Simulation summary

Formula; Space group; Method; Calculated electronic band gap [eV]; measured
bismuth tantalate (BiTaO4); P2/c, #13; mTASK; 3.71; BiTaO4 (P-1): band gap = 3.06 eV (powder, UV-vis diffuse reflectance)
Ta4CuAl3; P3m1; HSE06; 0.00; -
orthorhombic zinc germanium nitride; -; G0W0 with spin-orbit coupling; 3.45; band gap = 3.4 eV (beta-NaFeO2-type orthorhombic, powder, UV-vis diffuse reflectance)
MgHfIrIn; F-43m, #216; DD-RSH-CAM; 0.97; -